We ran optB86b-vdW on Si$_{2}$O$_{3}$Cl$_{2}$ (C2) and found that its calculated excess of a free layer's least direct gap over its band gap is 0.00 eV, its depth of a free layer's highest filled level below the vacuum's is 8.35 eV, its step in the vacuum level across a free layer is 0.00 eV, its calculated excess of a free layer's band gap over the crystal's is 0.36 eV and its net moment of a free layer is 0 μB per nm². We ran GW (G0W0 from PBEsol) on Cd$_{2}$SeTe (P$\bar{4}$m2) and found that its calculated band gap is 1.03 eV. When Bi$_{2}$GaReO$_{8}$ (Amm2) is calculated with HSE06, the calculated least direct gap is 4.58 eV. When ScMg$_{3}$ (I$\bar{4}$3m) is calculated with r2SCAN, the formation energy is 0.01 eV/atom. When SrRu$_{2}$O$_{6}$ (Pmn2$_{1}$) is calculated with r2SCAN, the largest atomic moment is 1.22 μB, the magnetisation is 0.00 T and the lead of parallel spins over the best other order is -183 meV per magnetic atom. Measurements on SrRu2O6 (P-31m) find an ordered moment of 1.34 μB (for Ru, 40 K, neutron powder diffraction). When K$_{5}$Ti$_{3}$O$_{6}$F$_{5}$ (P2$_{1}$/m) (spin-unpolarized) is calculated with r²SCAN+rVV10, the volume is 13.9 Å³/atom. We ran r²SCAN+U on ZnCo2O4 (I-4) and found that its density is 4.48 g/cm³ and its energy above competing phases is 277 meV/atom. When Rb2Mn3F12 (R-3m) is calculated with r²SCAN+U, the volume is 15.6 Å³/atom.